Computed values

Formula	Space group	System	Method	Remark	Result	measured
YVN2	P63/mmc	-	r²SCAN	-	E_hull 282 meV per atom; E_coh 5.97 eV atom⁻¹; density ρ 6.21 g/cm³	-
TiPtZn	P63/mmc	-	r²SCAN	-	shear modulus μ 57.4 GPa; elastic modulus 155 GPa; ν 0.35; density ρ 11.5 g/cm³; bulk modulus (K) 168 GPa; universal anisotropy index A^U 1.0	-
NiBa3O4	R-3, no. 148	-	r2SCAN+U	-	density ρ 5.99 g/cm³; energy above the lowest-energy combination of other phases 30 meV per atom	-
Cu2AgZn6	C2/m	-	r²SCAN	-	real part of the dielectric constant at a wavelength of 633 nm -9.6; imaginary part of the dielectric function at 633 nm 25	-
L12 Al3Ti(100) surface	Pm-3m, no. 221	terminated by 2 Al over TiAl	r²SCAN	-	WF 4.3 eV	-
Zn3Rh2Ni2	C2/m, no. 12	-	r²SCAN	-	formation enthalpy -0.2 eV atom⁻¹	-
Pt8Ti(211) surface	I4/mmm, no. 139	-	r²SCAN	-	surface energy σ 2.2 J/m^2	-
In4Se	I4/m, no. 87	-	HSE06+D3	-	net magnetic moment μ 0.0 μB per atom	-
melt-quenched amorphous W64Mo36	-	-	r²SCAN	a learned potential made the glass; some cells are partly ordered	harmonic heat capacity at 100 K 0.113 J/(g K); harmonic heat capacity at 150 K 0.137 J/(g K); harmonic heat capacity at 200 K 0.148 J/(g K); harmonic heat capacity at 250 K 0.153 J/(g K); harmonic heat capacity at 300 K 0.156 J/(g K); harmonic heat capacity at 400 K 0.160 J/(g K)	-
Sn2Pd2Ba	C2/m, no. 12	+2.4% strain applied along the [100] axis	GGA-PBEsol	-	D(E) averaged from about 0.2 eV below to about 0.2 eV above EF 0.543 states/eV per atom; strain-induced change in total energy 1.985 meV per atom; uniaxial stress (+ tensile, − compressive) 1.188 GPa	-
ordered CaAuAs0.5P0.5	P3m1, no. 156	under +5.4% shear between [0001] and [11-20]	r²SCAN	-	lowest zone-center optical phonon frequency (negative if imaginary) 43.36 cm^-1	-
ordered Ga0.75Al0.25N	Cm, no. 8	-	r²SCAN	-	calculated direct band gap 1.226 eV	Ga0.75Al0.25N (alloy, P63mc): band gap = 3.95 eV (film, 106 nm, 300 K, spectroscopic ellipsometry)
PaNi2TeO8	Cmmm, no. 65	-	HSE	-	highest Ni on-site moment magnitude within atom-centered spheres 1.55 μ_B	-
glassy Te75As15Si10	-	-	r2SCAN+rVV10	a learned potential made the glass	harmonic heat capacity at 100 K 0.175 J/(g K); harmonic heat capacity at 150 K 0.197 J/(g K); harmonic heat capacity at 200 K 0.208 J/(g K); harmonic heat capacity at 250 K 0.214 J/(g K); harmonic heat capacity at 300 K 0.218 J/(g K); harmonic heat capacity at 400 K 0.222 J/(g K)	-
BeCs2I5	Cm, no. 8	-	r2SCAN+rVV10	-	first-neighbor distance r(Be–I) 2.39 Å; nearest-neighbour I–I distance 3.33 Å; first-neighbor distance r(Cs–I) 3.79 Å	-
Ir2MgSc	P4/mmm, no. 123	-	r²SCAN	-	first-neighbor distance r(Mg–Ir) 2.73 Å; first-neighbor distance r(Sc–Ir) 2.73 Å	-